In the gas phase, hydrogen (H) has an electron affinity of 0.75 eV as a free atom. Helium (He) has no positive electron affinity: its atomic anion is unbound. The electron affinity of lithium (Li) is 0.62 eV. Beryllium (Be) has no positive electron affinity: its atomic anion is unbound. Tables give the electron affinity of boron (B) as 0.28 eV. Tables give the electron affinity of carbon (C) as 1.26 eV. What is the electron affinity of nitrogen (N)? It is zero or negative, since the atom doesn't bind an extra electron. The element oxygen (O) has an electron affinity of 1.46 eV. The element fluorine (F) has an electron affinity of 3.40 eV. What is the electron affinity of neon (Ne)? It is zero or negative, since the atom doesn't bind an extra electron.